When N$_{3}$Na in R-3m (uniaxial [11-20] strain of +3%) is calculated with PBEsol, the lowest optical phonon at the zone centre (negative if imaginary) is 122.1 cm⁻¹. We ran rev-vdW-DF2 on HMgN in P4/nmm and found that its exfoliation energy is 13.4 meV/Å². We ran r2SCAN on RbCr3O8 in P-3m1 and found that its largest atomic moment is 2.19 μB, its magnetisation is 0.00 T and its lead of parallel spins over the best other order is -19 meV per magnetic atom. We ran LAK on Hf$_{3}$O$_{8}$Sn in C222 (cell parameters taken from Hf$_{3}$TiO$_{8}$) (remark: doubtful) and found that its hole mass (harmonic mean over directions) is 2.600 m_e. As measured, LuBO3 (R-3c) has a volume of 11.31 Å³/atom (diffraction). When calcite LuBO3 in R-3c is calculated with r2SCAN, the volume is 11 Å³ per atom. When H$_{2}$ISc in Cmc2$_{1}$ is calculated with r2SCAN+rVV10, the density is 3.89 g/cm³, the energy above competing phases is 82 meV/atom and the cohesive energy is 3.40 eV/atom. When Cu$_{2}$KP$_{2}$Sr in P-3m1 is calculated with r2SCAN+rVV10, the formation energy is -0.7 eV per atom. When Be$_{2}$C$_{2}$Nb in P-3m1 is calculated with r2SCAN, the bulk modulus is 252 GPa. We ran r2SCAN+rVV10 on SnB2O3F2 in P31m and found that its formation energy is -2.6 eV per atom. We ran r2SCAN+rVV10 on BiI$_{4}$NaO$_{12}$ in P2$_{1}$2$_{1}$2 and found that its net magnetic moment is 0.0 μB per atom. When WS$_{2}$ containing 10^20.6 Nb atoms/cm³, grown at 850 °C and anion richness 0.85 (0 = anion-poor, 1 = anion-rich) is calculated with r2SCAN (remark: an upper limit), the log10 of the compensating charge per cm³ is 12. When AlO$_{2}$Tl in R32 is calculated with r2SCAN, the density is 7.35 g/cm³ and the energy above competing phases is -17 meV/atom. When Mg2Sn (Fm-3m) is measured, the shear modulus is 34.2 GPa (single crystal, isotropic average of measured single-crystal elastic constants), the C11 is 82.4 GPa (300 K), the C12 is 20.8 GPa and the C44 is 36.6 GPa (sound velocities). We ran PET-OMAD-S (machine-learned potential) on cubic Mg$_{2}$Sn and found that its shear modulus (Hill average) is 21.90 GPa, its Young's modulus (Hill average) is 56.61 GPa, its elastic constant C11 is 69.25 GPa, its elastic constant C12 is 33.57 GPa, its elastic constant C44 is 25.12 GPa and its highest zone-centre vibration of the computed cell is 259.4 cm⁻¹. We ran PBEsol on SiO2: α-quartz with 2 C, 1 O and 2 H added, structure 10ed06 and found that its energy from the start is -0.29 eV. When HgSe$_{2}$TeZn$_{2}$ in P3m1 is calculated with PET-OMAD-S (machine-learned potential) (remark: without LO-TO splitting), the highest zone-center phonon frequency is 222 cm⁻¹. We ran r2SCAN+U on NaCr2F6 in P1 and found that its density is 3.42 g/cm³ and its energy above competing phases is 32 meV/atom. We ran r2SCAN on BaI$_{6}$Th in C2 and found that its formation energy is -1.6 eV per atom. When As$_{3}$Cd$_{4}$K in P4/mmm is calculated with r2SCAN+rVV10, the formation energy is -0.3 eV per atom. When PTiV in P-62m is calculated with r2SCAN, the volume is 14 Å³ per atom. We ran PBE on B2 RuTi in Pm-3m (under 4.5 GPa pressure) and found that its density of states within about 0.2 eV of the Fermi level is 0.258 states/eV per atom, its mean Fermi velocity is 7.209 10⁵ m/s, its Drude plasma energy (mean over directions) is 4.901 eV and its resistivity times mean free path, ρλ (mean over directions) is 14.66 10⁻¹⁶ Ω m². We ran r2SCAN on Ba2CaNiPd in C2/m and found that its formation energy is -0.2 eV per atom. We ran r2SCAN on Au$_{3}$CuSb$_{2}$Sn$_{2}$ in P2/m (SL with (m, n) = (1, 1)) and found that its mean distance from Sn to its 6 nearest neighbours is 2.858 Å and its mean distance from Sb to its 6 nearest neighbours is 2.861 Å. When MgO$_{3}$Zn$_{2}$ in I-4m2 (+1% biaxial strain parallel to (100)) is calculated with PET-MAD-S 1.6 (machine-learned potential), the volume is 12 Å³ per atom. When Ti2CN in R3m is calculated with r2SCAN, the resistivity times mean free path, ρλ (in the basal plane) is 13.12 10⁻¹⁶ Ω m² and the resistivity times mean free path, ρλ (along c) is 12.73 10⁻¹⁶ Ω m². When Lu$_{2}$NiPd in R-3m is calculated with r2SCAN, the density is 11.38 g/cm³, the cohesive energy is 5.02 eV/atom and the states at Fermi level is 0.563 per eV per atom. When GePdSc in Pnma is calculated with r2SCAN, the formation energy is -1.0 eV per atom. We ran PBEsol on LiO$_{2}$Ti in P-3m1 and found that its resistivity times mean free path, ρλ (in the basal plane) is 7.650 10⁻¹⁶ Ω m² and its resistivity times mean free path, ρλ (along c) is 152.5 10⁻¹⁶ Ω m². When Ba$_{5}$Ge$_{2}$S$_{19}$Zr$_{5}$ in P2$_{1}$/m is calculated with r2SCAN+rVV10, the formation energy is -1.8 eV per atom. We ran PBEsol on B$_{2}$NP in I-42d (+1.5% biaxial strain parallel to (110)) and found that its theoretical band gap is 2.2 eV. When RhO2H in Pnnm (no spin) is calculated with r2SCAN, the shear modulus is 100 GPa and the Young's modulus is 265 GPa. We ran HSE06 on AuNa$_{3}$S$_{2}$ in R-3c and found that its theoretical band gap is 3.5 eV. When HgSb in Pbca is calculated with r2SCAN, the density is 8.79 g/cm³, the energy above competing phases is 32 meV/atom, the cohesive energy is 1.47 eV/atom and the states at Fermi level is 0.022 per eV per atom.